DFT results

GaAs, uniaxial strain ∥ [110]: -1%; PBEsol on HSE06 bands with spin–orbit coupling; electron mobility averaged over all directions at 300 K: 9045 cm²/(V s); electron mobility μe in the loading direction at T = 300 K: 9049 cm²/(V s); average electron mobility perpendicular to the stress at 300 K: 9043 cm²/(V s); Tr(μh)/3 at T = 300 K: 583.5 cm²/(V s); hole mobility parallel to the applied stress at 300 K: 1060 cm²/(V s); mean transverse hole mobility μh (⊥ loading axis, T = 300 K): 345.5 cm²/(V s) [experimental value: unstrained GaAs (F-43m): hole mobility = 400 cm²/(V s) (300 K, handbook's upper value for pure samples); unstrained GaAs (zinc blende, F-43m): electron mobility = 0.85 m²/(V s), or 8500 cm²/(V s) (298 K)]
cubic KMgH3 in Pm-3m, uniaxial strain ∥ [111]: -0.75%; PBEsol on HSE06 bands with spin–orbit coupling; electron mobility averaged over all directions at 300 K: 929.4 cm²/(V s); electron mobility μe in the loading direction at T = 300 K: 943.1 cm²/(V s); average electron mobility perpendicular to the stress at 300 K: 922.5 cm²/(V s); Tr(μh)/3 at T = 300 K: 213.5 cm²/(V s); hole mobility parallel to the applied stress at 300 K: 216.7 cm²/(V s); mean transverse hole mobility μh (⊥ loading axis, T = 300 K): 211.9 cm²/(V s)
rock-salt ZnO in Fm-3m; PBEsol on HSE06 bands with spin–orbit coupling; electron mobility averaged over all directions at 300 K: 409.8 cm²/(V s) [experimental value: ZnO (wurtzite, P63mc): electron mobility = 200 cm²/(V s) (bulk)]
ZnTe; PBEsol on HSE06 bands with spin–orbit coupling; electron mobility averaged over all directions at 300 K: 1422 cm²/(V s); Tr(μh)/3 at T = 300 K: 166.7 cm²/(V s) [experimental value: electron mobility = 340 cm²/(V s) (298 K), hole mobility = 0.01 m²/(V s) (300 K, p-type)]
cubic BN in F-43m; PBEsol on HSE06 bands with spin–orbit coupling; electron mobility averaged over all directions at 300 K: 1139 cm²/(V s); Tr(μh)/3 at T = 300 K: 342.5 cm²/(V s) [experimental value: electron mobility = 200 cm²/(V s) (cubic, 300 K), hole mobility = 500 cm²/(V s) (cubic, 5e+18 carriers per cm³, Hall mobility, p-type)]
InN, under an applied pressure of 1.5 GPa; PBEsol on HSE06 bands with spin–orbit coupling; electron mobility averaged over all directions at 300 K: 4531 cm²/(V s); basal-plane component of the electron mobility tensor at 300 K: 4811 cm²/(V s); μn (∥ c, T = 300 K): 3972 cm²/(V s); Tr(μh)/3 at T = 300 K: 52.35 cm²/(V s); hole mobility perpendicular to the c axis at 300 K: 58.05 cm²/(V s); hole drift mobility μp (∥ c, T = 300 K): 40.96 cm²/(V s) [experimental value: InN (wurtzite, P63mc): electron mobility = 3200 cm²/(V s) (298 K, low doping); InN (wurtzite, P63mc) at ambient pressure: hole mobility = 30 cm²/(V s) (300 K)]
tetragonal ordered Mg0.5Zn0.5O in P-4m2, (100)-plane biaxial strain: -0.8%; PBEsol on HSE06 bands with spin–orbit coupling; electron mobility averaged over all directions at 300 K: 185.5 cm²/(V s); average electron mobility in the strained plane at 300 K: 181.5 cm²/(V s); electron mobility perpendicular to the strained plane at 300 K: 193.6 cm²/(V s)
antifluorite Li2Te in Fm-3m, under an applied pressure of 3 GPa; PBEsol on HSE06 bands with spin–orbit coupling; electron mobility averaged over all directions at 300 K: 193.1 cm²/(V s); Tr(μh)/3 at T = 300 K: 80.92 cm²/(V s)